Computed values

Within HSE06, NaAl(CO3)(OH)2 (sodium aluminum carbonate hydroxide) [Imma] is found to have a calculated lowest direct bandgap of 7.26 eV.
Within r2SCAN+U+rVV10, ZnCo2MnO4 [Pmn21] is found to have an enthalpy of formation of -1.50 eV per atom.
rock salt scandium bismuthide was studied in PET-OMAD-S (machine-learned potential), where its volume per atom equals 26.1 Å³ per atom.
Within HSE06, Zn2NBr [I-42d] is found to have an enthalpy of formation of -0.44 eV per atom.
In the lab, BaF2 (Fm-3m) shows a density of 4.89 g/cm³ (undoped). In the lab, BaF2 (Fm-3m) at ambient pressure shows a = 6.2 Å. fluorite-type barium fluoride (under 12 GPa pressure) was studied in PBEsol, where its cell length a equals 5.856 angstrom, its mass density equals 5.800 g/cc, its nearest-neighbor distance averaged over all atoms equals 2.536 angstrom, its shortest Ba–X distance (X in the first shell) equals 2.536 angstrom, its longest Ba bond length in the first coordination shell equals 2.536 angstrom and its volumetric change equals -12.87 %.
Within r2SCAN+U, LiMnF4 [P21/c] is found to have a volume per atom of 10.9 Å³ per atom.
Within PBE, a neutral Sb-on-S antisite (site 1 of 4) in KSbP2S7 [C2] (33-atom cell) is found to have a total spin moment m_s of the cell of 1.001 Bohr magnetons and a highest spin moment of any atom of 0.300 Bohr magnetons.
Experimentally, Hg2GeO4 (Fddd) has a volume of 14.35 Å³/atom (diffraction). Within r2SCAN+rVV10, Hg2GeO4 [Fddd] is found to have a volume per atom of 14.3 Å³ per atom.
The (130) surface of VOF3 [Cc] was studied in r2SCAN+rVV10 (remark: may be polar), where its surface energy γ equals 0.25 J/m2.
ordered Ge0.5Si0.5C [R3m] was studied in MS2, where its calculated min. direct gap equals 2.322 eV.
Au2S (aurous sulfide) [Pn-3m] was studied in HSE06@PBE, where its calculated VBM–CBM gap equals 2.57 eV.
Within PET-OMAD-S (machine-learned potential), CaF2-type PtGa2 (ε_biax = +2% in the (110) plane, all other strains zero) is found to have a ΔE vs. the undeformed cell of 10.36 meV atom⁻¹ and a mean in-plane stress (negative in compression) of 4.376 GPa.
Hg3Cl2 [C2/m] was studied in r2SCAN+rVV10, where its enthalpy of formation equals -0.57 eV per atom.
Lu2NiSn [Fm-3m] was studied in r2SCAN, where its mass density equals 10.24 g/cc, its energy relative to competing phases equals 216 meV atom⁻¹, its E_coh per atom equals 4.57 eV per atom and its electronic DOS g(E_F) equals 0.44 per eV per atom.
Measurements on ScSb (Fm-3m) find a bulk modulus of 58 GPa. rock-salt ScSb [Fm-3m] was studied in PET-OMAD-S (machine-learned potential), where its B_0 equals 68 GPa.
MgNi2Co2O5 [R-3m] was studied in r2SCAN+U fit to orders, where its magnon band width W_mag (fit to spin configurations) equals 121 meV, its Curie-Weiss temperature from energy mapping equals -131 K and its spin-wave velocity (total-energy mapping) equals 15.2 km s⁻¹.